Q: What does GGA-PBEsol give for TaMo in Pm-3m, No. 221?
A: The directionally averaged linear coefficient of thermal expansion (CTE) at room temperature is 5.542 ppm/K, the Grüneisen constant γ at room temperature is 1.695, the molar heat capacity at constant pressure and 300 K is 48.26 J/(mol K) and the entropy at 298.15 K is 63.92 J/(mol K).

In experiments on CsF (Fm-3m), the linear thermal expansion coefficient is 32 10⁻⁶/K (295 K), the Grüneisen parameter is 1.49 (NaCl structure, 298 K, thermal expansion data), the heat capacity is 51.1 J/(mol K) (298 K) and the standard entropy is 92.8 J/(mol K) (298 K).
Task: estimate the PET-OMAD-S (machine-learned potential) result for rock-salt CsF in Fm-3m.
Answer: directionally averaged linear coefficient of thermal expansion (CTE) at room temperature 36.85 ppm/K, Grüneisen constant γ at room temperature 1.819, molar heat capacity at constant pressure and 300 K 51.58 J/(mol K) and entropy at 298.15 K 94.16 J/(mol K)

Task: estimate the PET-OMAD-S (machine-learned potential) result for HfMg2B6 in R-3m, No. 166.
Answer: directionally averaged linear coefficient of thermal expansion (CTE) at room temperature 7.666 ppm/K, Grüneisen constant γ at room temperature 1.487, molar heat capacity at constant pressure and 300 K 147.51 J/(mol K) and entropy at 298.15 K 113.67 J/(mol K)

When BaO (Fm-3m) is measured, the linear thermal expansion coefficient is 17.8 10⁻⁶/K (mean), the Grüneisen parameter is 1.56, the heat capacity is 48.2 J/(mol K) (300 K) and the standard entropy is 72.05 J/(mol K) (298.15 K).
Task: estimate the PET-OMAD-S (machine-learned potential) result for rock-salt BaO in Fm-3m.
Answer: directionally averaged linear coefficient of thermal expansion (CTE) at room temperature 17.94 ppm/K, Grüneisen constant γ at room temperature 2.078, molar heat capacity at constant pressure and 300 K 48.72 J/(mol K) and entropy at 298.15 K 74.94 J/(mol K)

Task: estimate the GGA-PBEsol result for Cs3RbCl4 in Pm-3m, No. 221.
Answer: directionally averaged linear coefficient of thermal expansion (CTE) at room temperature 38.14 ppm/K, Grüneisen constant γ at room temperature 1.687, molar heat capacity at constant pressure and 300 K 208.08 J/(mol K) and entropy at 298.15 K 413.92 J/(mol K)

Task: estimate the PET-OMAD-S (machine-learned potential) result for La4SbP3 in Pm-3m, No. 221.
Answer: directionally averaged linear coefficient of thermal expansion (CTE) at room temperature 11.68 ppm/K, Grüneisen constant γ at room temperature 1.860, molar heat capacity at constant pressure and 300 K 197.28 J/(mol K) and entropy at 298.15 K 345.60 J/(mol K)

Q: What does PET-OMAD-S (machine-learned potential) give for Cs2RbI3 in P-3m1, No. 164?
A: The directionally averaged linear coefficient of thermal expansion (CTE) at room temperature is 44.94 ppm/K, the Grüneisen constant γ at room temperature is 1.796, the molar heat capacity at constant pressure and 300 K is 159.66 J/(mol K) and the entropy at 298.15 K is 366.48 J/(mol K).

Measurements on HfC (Fm-3m) find a linear thermal expansion coefficient of 6.6 10⁻⁶/K (fcc), a heat capacity of 34.4 J/(mol K) (298.15 K) and a standard entropy of 40.1 J/(mol K) (298 K).
Task: estimate the GGA-PBEsol result for rock-salt hafnium carbide (HfC) in Fm-3m, No. 225.
Answer: directionally averaged linear coefficient of thermal expansion (CTE) at room temperature 5.331 ppm/K, Grüneisen constant γ at room temperature 1.598, molar heat capacity at constant pressure and 300 K 37.90 J/(mol K) and entropy at 298.15 K 38.80 J/(mol K)

As measured, NaBr (Fm-3m) has a linear thermal expansion coefficient of 41.8 10⁻⁶/K (300 K), a Grüneisen parameter of 1.65 (NaCl structure, from thermal data), a heat capacity of 51.4 J/(mol K) (298 K) and a standard entropy of 86.82 J/(mol K) (single crystal, 298.15 K, low-temperature calorimetry).
Q: What does GGA-PBEsol give for rock-salt NaBr in Fm-3m?
A: The directionally averaged linear coefficient of thermal expansion (CTE) at room temperature is 38.16 ppm/K, the Grüneisen constant γ at room temperature is 1.634, the molar heat capacity at constant pressure and 300 K is 51.26 J/(mol K) and the entropy at 298.15 K is 85.60 J/(mol K).

Experiment gives ZnTe (F-43m) a linear thermal expansion coefficient of 8.19 10⁻⁶/K (cubic, 283 K), a Grüneisen parameter of 0.07 (zincblende, low-temperature limit, from thermal expansion), a heat capacity of 51 J/(mol K) (cubic, 300 K) and a standard entropy of 79 J/(mol K) (zincblende, 298 K).
Task: estimate the DFT-LDA result for sphalerite zinc telluride (ZnTe).
Answer: directionally averaged linear coefficient of thermal expansion (CTE) at room temperature 7.640 ppm/K, Grüneisen constant γ at room temperature 0.868, molar heat capacity at constant pressure and 300 K 48.22 J/(mol K) and entropy at 298.15 K 80.02 J/(mol K)

Task: estimate the PET-OMAD-S (machine-learned potential) result for rock-salt lanthanum arsenide (LaAs).
Answer: directionally averaged linear coefficient of thermal expansion (CTE) at room temperature 12.50 ppm/K, Grüneisen constant γ at room temperature 2.009, molar heat capacity at constant pressure and 300 K 49.94 J/(mol K) and entropy at 298.15 K 90.08 J/(mol K)

Task: estimate the PET-OMAD-S (machine-learned potential) result for In2BPSb2 in I-4m2, No. 119 (remark: doubtful: differences from other cells or methods may come from unequal k-meshes, smearings or other settings).
Answer: directionally averaged linear coefficient of thermal expansion (CTE) at room temperature 4.237 ppm/K, Grüneisen constant γ at room temperature 0.534 and entropy at 298.15 K 206.52 J/(mol K)

Experiment gives PbSe (Fm-3m) a linear thermal expansion coefficient of 19 10⁻⁶/K (rock-salt, 300 K), a Grüneisen parameter of 1.65 (NaCl type), a heat capacity of 50.2 J/(mol K) (298.15 K, evaluated compilation) and a standard entropy of 105 J/(mol K) (298.15 K).
Task: estimate the PET-OMAD-S (machine-learned potential) result for clausthalite (lead selenide) (PbSe).
Answer: directionally averaged linear coefficient of thermal expansion (CTE) at room temperature 21.99 ppm/K, Grüneisen constant γ at room temperature 2.192, molar heat capacity at constant pressure and 300 K 51.36 J/(mol K) and entropy at 298.15 K 105.34 J/(mol K)

In experiments on LiCl (Fm-3m) at ambient pressure, the heat capacity is 48 J/(mol K) (298.15 K, evaluated compilation) and the standard entropy is 59.3 J/(mol K) (298.15 K, evaluated compilation). In experiments on LiCl (NaCl structure, Fm-3m) at ambient pressure, the linear thermal expansion coefficient is 44.7 10⁻⁶/K (288 K, X-ray). In experiments on LiCl (rock salt, Fm-3m) at ambient pressure, the Grüneisen parameter is 1.821 (295 K, from measured expansion, bulk modulus and Cp, ultrasonic pulse).
Task: estimate the GGA-PBEsol result for rock-salt lithium chloride (LiCl) (at 2.5 GPa).
Answer: directionally averaged linear coefficient of thermal expansion (CTE) at room temperature 29.57 ppm/K, Grüneisen constant γ at room temperature 1.667, molar heat capacity at constant pressure and 300 K 46.94 J/(mol K) and entropy at 298.15 K 52.54 J/(mol K)

Task: estimate the GGA-PBEsol result for BaAlSiH in P3m1, No. 156.
Answer: directionally averaged linear coefficient of thermal expansion (CTE) at room temperature 11.45 ppm/K, Grüneisen constant γ at room temperature 1.145, molar heat capacity at constant pressure and 300 K 74.36 J/(mol K) and entropy at 298.15 K 94.84 J/(mol K)

Q: What does GGA-PBEsol give for RbK3Cl4 in Pm-3m, No. 221?
A: The directionally averaged linear coefficient of thermal expansion (CTE) at room temperature is 38.07 ppm/K, the Grüneisen constant γ at room temperature is 1.619, the molar heat capacity at constant pressure and 300 K is 205.60 J/(mol K) and the entropy at 298.15 K is 346.96 J/(mol K).

Task: estimate the GGA-PBEsol result for VMn in Pm-3m, No. 221.
Answer: directionally averaged linear coefficient of thermal expansion (CTE) at room temperature 6.458 ppm/K, Grüneisen constant γ at room temperature 1.595, molar heat capacity at constant pressure and 300 K 44.76 J/(mol K) and entropy at 298.15 K 44.60 J/(mol K)

In the lab, RbF (Fm-3m) shows a linear thermal expansion coefficient of 34 10⁻⁶/K (NaCl structure, 298 K, dilatometer), a Grüneisen parameter of 1.37 (NaCl structure, 298 K, thermal expansion data), a heat capacity of 12.062 cal/(mol K) (298 K) and a standard entropy of 75 J/(mol K) (cubic, 298 K).
Task: estimate the PET-OMAD-S (machine-learned potential) result for rock-salt rubidium fluoride (RbF) in Fm-3m, No. 225.
Answer: directionally averaged linear coefficient of thermal expansion (CTE) at room temperature 37.06 ppm/K, Grüneisen constant γ at room temperature 1.763, molar heat capacity at constant pressure and 300 K 50.90 J/(mol K) and entropy at 298.15 K 81.20 J/(mol K)

Task: estimate the DFT-LDA result for zinc-blende beryllium selenide (BeSe).
Answer: directionally averaged linear coefficient of thermal expansion (CTE) at room temperature 6.551 ppm/K, Grüneisen constant γ at room temperature 0.841, molar heat capacity at constant pressure and 300 K 39.16 J/(mol K) and entropy at 298.15 K 42.42 J/(mol K)

Q: What does GGA-PBEsol give for CsCl-type IrGa in Pm-3m, No. 221?
A: The directionally averaged linear coefficient of thermal expansion (CTE) at room temperature is 9.590 ppm/K, the Grüneisen constant γ at room temperature is 2.478, the molar heat capacity at constant pressure and 300 K is 48.46 J/(mol K) and the entropy at 298.15 K is 69.80 J/(mol K).

Measurements on Re (P63/mmc) find a Grüneisen parameter of 2.44, a heat capacity of 25.3 J/(mol K) (300 K) and a standard entropy of 8.73 cal/(mol K) (298.15 K). Measurements on Re (hcp, P63/mmc) find a linear thermal expansion coefficient of 6.6 10⁻⁶/K (293 to 373 K).
Task: estimate the GGA-PBEsol result for fcc rhenium (Re).
Answer: directionally averaged linear coefficient of thermal expansion (CTE) at room temperature 6.381 ppm/K, Grüneisen constant γ at room temperature 2.663, molar heat capacity at constant pressure and 300 K 25.12 J/(mol K) and entropy at 298.15 K 38.77 J/(mol K)

When ZrN (Fm-3m) is measured, the linear thermal expansion coefficient is 7.2 10⁻⁶/K (B1 (NaCl)), the heat capacity is 9.65 cal/(mol K) (298.15 K, low-temperature calorimetry) and the standard entropy is 9.29 cal/(mol K) (298 K, S298 - S0, without zero-point entropy).
Task: estimate the GGA-PBEsol result for cubic zirconium nitride (ZrN).
Answer: directionally averaged linear coefficient of thermal expansion (CTE) at room temperature 6.216 ppm/K, Grüneisen constant γ at room temperature 1.803, molar heat capacity at constant pressure and 300 K 40.12 J/(mol K) and entropy at 298.15 K 37.96 J/(mol K)

Task: estimate the PET-OMAD-S (machine-learned potential) result for B4AsN3 in P-43m, No. 215.
Answer: directionally averaged linear coefficient of thermal expansion (CTE) at room temperature 4.384 ppm/K, Grüneisen constant γ at room temperature 1.276, molar heat capacity at constant pressure and 300 K 101.60 J/(mol K) and entropy at 298.15 K 60.264 J/(mol K)

Experimentally, Au (Fm-3m) at ambient pressure has a Grüneisen parameter of 3.03 (293 K, from expansion), a heat capacity of 25.6 J/(mol K) (300 K) and a standard entropy of 11.3 cal/(mol K) (single crystal, 298 K). Experimentally, Au (fcc, Fm-3m) at ambient pressure has a linear thermal expansion coefficient of 14.2 10⁻⁶/K (293 K).
Q: What does GGA-PBEsol give for fcc gold (Au) (at 1.5 GPa)?
A: The directionally averaged linear coefficient of thermal expansion (CTE) at room temperature is 13.56 ppm/K, the Grüneisen constant γ at room temperature is 3.098, the molar heat capacity at constant pressure and 300 K is 25.60 J/(mol K) and the entropy at 298.15 K is 47.25 J/(mol K).